DFT results

Q: What does r²SCAN+U+rVV10 give for monoclinic FrFe<sub>2</sub>Cl<sub>8</sub> (francium iron chloride) (space group C2/m)?
A: The maximum integrated spin magnetization within an atomic sphere is 3.80 μB.

Task: estimate the r²SCAN result for rhombohedral intermetallic Zr<sub>2</sub>Mo<sub>3</sub>Mn (space group R-3m).
Answer: maximum integrated spin magnetization within an atomic sphere 3.08 μB

Task: estimate the r²SCAN result for Al1 Ge5 Mn6 Y1 (space group P-6m2, No. 187).
Answer: maximum integrated spin magnetization within an atomic sphere 3.19 μB and energy of the lowest competing magnetic order relative to the lowest altermagnetic order -57 meV per magnetic atom

Q: What does r²SCAN give for orthorhombic NaMnS<sub>2</sub> (sodium manganese sulfide) (space group Pmn2<sub>1</sub>)?
A: The maximum integrated spin magnetization within an atomic sphere is 3.58 μB and the energy of the lowest competing magnetic order relative to the lowest altermagnetic order is -37 meV per magnetic atom.

Task: estimate the r²SCAN result for Cu2In2O5 (space group Pna21).
Answer: maximum integrated spin magnetization within an atomic sphere 0.65 μB, avg. spin splitting (VBM − 1 eV to VBM) 0.003 eV, splitting between spin-up and spin-down bands averaged over the bottom 1 eV of empty states 0.005 eV and energy of the lowest competing magnetic order relative to the lowest altermagnetic order 0.9 meV per magnetic atom

Q: What does r²SCAN+U give for tetragonal Sr<sub>2</sub>Pb<sub>2</sub>EuCu<sub>3</sub>O<sub>8</sub> (space group P4/mmm)?
A: The maximum integrated spin magnetization within an atomic sphere is 6.03 μB.

Task: estimate the r²SCAN result for tetragonal MgVGe (magnesium vanadium germanide) (space group P4/nmm).
Answer: maximum integrated spin magnetization within an atomic sphere 1.11 μB

Task: estimate the r²SCAN result for tetragonal intermetallic Ti<sub>12</sub>ZnGa<sub>3</sub> (space group P4/mmm).
Answer: maximum integrated spin magnetization within an atomic sphere 0.57 μB and energy of the lowest competing magnetic order relative to the lowest altermagnetic order -8.4 meV per magnetic atom

Q: What does r²SCAN give for tetragonal EuMnSbF (space group P4/nmm)?
A: The maximum integrated spin magnetization within an atomic sphere is 6.73 μB.

Q: What does r²SCAN+U give for triclinic MgV<sub>4</sub>O<sub>10</sub> (magnesium vanadium oxide) (space group P-1)?
A: The maximum integrated spin magnetization within an atomic sphere is 0.68 μB.

Q: What does r²SCAN give for orthorhombic intermetallic YFeSn<sub>3</sub> (space group Amm2)?
A: The maximum integrated spin magnetization within an atomic sphere is 2.58 μB.

Q: What does r²SCAN give for CoMn2N2 (space group I4/mmm)?
A: The maximum integrated spin magnetization within an atomic sphere is 3.37 μB.

Q: What does r²SCAN give for monoclinic K<sub>2</sub>Pd<sub>2</sub>NpS<sub>4</sub> (potassium palladium neptunium sulfide) (space group C2/m)?
A: The maximum integrated spin magnetization within an atomic sphere is 3.02 μB.

Task: estimate the r²SCAN result for cubic intermetallic MoMn<sub>4</sub>Ru (space group F-43m).
Answer: maximum integrated spin magnetization within an atomic sphere 2.83 μB

Q: What does r²SCAN give for orthorhombic ScUSe<sub>3</sub> (scandium uranium selenide) (space group Cmcm)?
A: The maximum integrated spin magnetization within an atomic sphere is 2.58 μB.

Task: estimate the r²SCAN result for hexagonal Mn<sub>4</sub>ZnSnC<sub>2</sub> (manganese zinc tin carbide) (space group P-6m2).
Answer: maximum integrated spin magnetization within an atomic sphere 2.65 μB and energy of the lowest competing magnetic order relative to the lowest altermagnetic order -30 meV per magnetic atom

Task: estimate the r²SCAN result for tetragonal intermetallic CrNi<sub>4</sub> (space group I4/m).
Answer: maximum integrated spin magnetization within an atomic sphere 2.36 μB

Task: estimate the r²SCAN result for Ra2AcOsO6 (space group Fm-3m).
Answer: maximum integrated spin magnetization within an atomic sphere 1.37 μB

Task: estimate the r²SCAN+U+rVV10 result for monoclinic Fe<sub>2</sub>Cl<sub>3</sub>F (space group C2/m).
Answer: maximum integrated spin magnetization within an atomic sphere 3.49 μB

Q: What does r²SCAN+rVV10 give for K2Li2NpSe4 (space group C2/m)?
A: The maximum integrated spin magnetization within an atomic sphere is 3.05 μB.

Task: estimate the r²SCAN result for tetragonal intermetallic Ti<sub>5</sub>ZnIn<sub>2</sub> (space group I4/mmm).
Answer: maximum integrated spin magnetization within an atomic sphere 0.64 μB

Q: What does r²SCAN+U give for SrCaNi(PO4)2 (space group P-1)?
A: The maximum integrated spin magnetization within an atomic sphere is 1.71 μB.

Task: estimate the r²SCAN result for orthorhombic intermetallic V<sub>12</sub>PdPt<sub>3</sub> (space group Pmmm).
Answer: maximum integrated spin magnetization within an atomic sphere 0.99 μB

Task: estimate the r²SCAN result for YMn2Al10 (space group Cmcm).
Answer: maximum integrated spin magnetization within an atomic sphere 2.43 μB and energy of the lowest competing magnetic order relative to the lowest altermagnetic order -70 meV per magnetic atom

Q: What does r²SCAN give for tetragonal intermetallic WCo<sub>5</sub>Al<sub>4</sub> (space group P4/mmm)?
A: The maximum integrated spin magnetization within an atomic sphere is 1.27 μB.

Q: What does r²SCAN+rVV10 give for Na3Ce2AcS6 (space group C2/m)?
A: The maximum integrated spin magnetization within an atomic sphere is 0.99 μB.

Task: estimate the r²SCAN result for cubic Sr<sub>2</sub>AlIrO<sub>6</sub> (strontium aluminum iridium oxide) (space group Fm-3m).
Answer: maximum integrated spin magnetization within an atomic sphere 0.69 μB

Q: What does r²SCAN+U give for monoclinic MnTaO<sub>4</sub> (manganese tantalum oxide) (space group C2/m)?
A: The maximum integrated spin magnetization within an atomic sphere is 3.25 μB.

Task: estimate the r²SCAN result for orthorhombic Sr<sub>2</sub>CuUS<sub>5</sub> (strontium copper uranium sulfide) (space group Cmc2<sub>1</sub>).
Answer: maximum integrated spin magnetization within an atomic sphere 1.24 μB and energy of the lowest competing magnetic order relative to the lowest altermagnetic order -2.2 meV per magnetic atom

Task: estimate the r²SCAN+U result for monoclinic KCuPO<sub>4</sub>·H<sub>2</sub>O (space group P2<sub>1</sub>/c).
Answer: maximum integrated spin magnetization within an atomic sphere 0.70 μB and energy of the lowest competing magnetic order relative to the lowest altermagnetic order -1.2 meV per magnetic atom

Experiment gives UCu2Si2 (I4/mmm) an ordered moment of 2 μB (for U, neutron powder diffraction).
Q: What does r²SCAN give for tetragonal UCu<sub>2</sub>Si<sub>2</sub> (uranium copper silicide) (space group I4/mmm)?
A: The maximum integrated spin magnetization within an atomic sphere is 2.34 μB.

In experiments on LuMn6Ge6 (P6/mmm), the ordered moment is 1.86 μB (for Mn, 300 K, neutron powder diffraction).
Task: estimate the r²SCAN result for hexagonal LuMn<sub>6</sub>Ge<sub>6</sub> (lutetium manganese germanide) (space group P6/mmm).
Answer: maximum integrated spin magnetization within an atomic sphere 2.43 μB and energy of the lowest competing magnetic order relative to the lowest altermagnetic order -187 meV per magnetic atom